HSE06 gives SrZrAs2 [R3m] a theoretical band gap of 0.00 eV.
r2SCAN gives ZrAgZn17 [R3m, #160] an ωp of 3.49 eV, an RMS Fermi velocity of 5.59 ×10⁵ m/s, a λ × ρ0 of 24.8 ×10⁻¹⁶ Ω m², a smallest principal plasma frequency of 3.20 eV, a largest intraband plasma frequency of 4.01 eV and a resistivity × MFP along the best axis of 19.3 ×10⁻¹⁶ Ω m².
r2SCAN with HSE06 band edges gives a vacant oxygen site (Va_O) in K3(CO3)F [R-3c, #167] (remark: further charges may be stable) a transition level ε(2+/+) measured from the VBM of 0.83 eV, a transition level ε(2+/+) measured down from the CBM of 5.04 eV, a transition level ε(+/0) measured from the VBM of 2.38 eV and a transition level ε(+/0) measured down from the CBM of 3.50 eV.
r2SCAN+rVV10 gives RbCaInTe3 [Cmcm, #63] a Ca NQCC (absolute value) of 1.53 MHz, a maximum calcium nuclear quadrupole resonance (NQR) frequency of 0.327 MHz, a main component Vzz of the EFG tensor at In of -10.3 ×10²¹ V/m², a (Vxx − Vyy)/Vzz at the In site of 0.54, an In NQCC (absolute value) of 192 MHz and a maximum indium nuclear quadrupole resonance (NQR) frequency of 31.3 MHz.
r2SCAN gives BaMgIn2Ge [Imm2, #44] an ωp of 2.49 eV, an RMS Fermi velocity of 5.01 ×10⁵ m/s, a λ × ρ0 of 42.7 ×10⁻¹⁶ Ω m², a smallest principal plasma frequency of 2.08 eV, a largest intraband plasma frequency of 2.79 eV and a resistivity × MFP along the best axis of 35.1 ×10⁻¹⁶ Ω m².
r2SCAN+rVV10 predicts that Ge (111) [Fd-3m] covered by BaCu2Se2 (101) [Pnma] has a work of interfacial separation of 1.42 J/m2, a shortest film–substrate distance of 2.36 Å and a dipole-induced potential shift at the interface of -0.574 eV.
r2SCAN predicts that Hg3Zn4S7 [I-4m2, #119] has a lowest ω_opt(Γ) (< 0 if imaginary) of 21.61 cm^-1, an average lattice thermal conductivity at room temperature of 2.361 W/mK, a κL (⊥ c, 300 K) of 3.028 W/mK and a κl,avg (300 K, no isotope scattering) of 2.411 W/mK.
r2SCAN+rVV10 gives Rh5As2 [R-3] a density of 10.25 g/cm^3, a signed distance to the hull of all other phases (positive above) of 123 meV/atom, a crystal binding energy relative to isolated atoms of 5.36 eV/atom and a DOS at EF of 0.50 per eV per atom.
r2SCAN+rVV10 predicts that Na2HoTmSe4 [P2/m, #10] has a ΔEf of -1.99 eV/atom.
r2SCAN predicts that HfRh2IrB [P4/mmm] has a (Vxx − Vyy)/Vzz at the Hf site of 0.00.
Experiment gives YSb (Fm-3m) a formation enthalpy of -249.3 kJ/mol (powder, high-temperature direct synthesis calorimetry). HSE06 gives YSb [P6_3/mmc, #194] (remark: doubtful: it includes the strain energy of another functional's geometry) a ΔEf of -1.19 eV/atom.
r2SCAN gives Zr6Ru5Ir [Immm, #71] an ε2 at 3 eV excluding the intraband (Drude) term of 19 and an ε2 at 5 eV excluding the intraband (Drude) term of 14.
PBEsol predicts that GaAl6P7 [I-4m2, #119] has a lowest ω_opt(Γ) (< 0 if imaginary) of 70.28 cm^-1, a mean clamped-ion dielectric constant of 8.610, an average lattice thermal conductivity at room temperature of 41.66 W/mK, a κL (⊥ c, 300 K) of 49.96 W/mK, a κl,avg (300 K, no isotope scattering) of 42.06 W/mK and a long-wavelength index of refraction (isotropic average) of 2.934.
r2SCAN gives Hf2Co2Sn [P4/mbm, #127] a Hf 5d partial density of states at the Fermi level per eV per Hf atom of 0.25, a Co 3d partial density of states at the Fermi level per eV per Co atom of 0.20, a Sn 5s partial density of states at the Fermi level per eV per Sn atom of 0.012 and a Sn 5p partial density of states at the Fermi level per eV per Sn atom of 0.099.
r2SCAN with spin–orbit coupling predicts that Ni6ZnGa [P4/mmm, #123] has a magnetic anisotropy energy density of 0.039 MJ/m³, a magnetic anisotropy energy (MAE) of 0.0035 meV per magnetic atom and a spin magnetization of 0.32 T.
HSE06 predicts that F on O's site in K2(OH)Br [P21/m] has a transition level ε(+/-) measured from the VBM of 3.84 eV and a transition level ε(+/-) measured down from the CBM of 1.33 eV.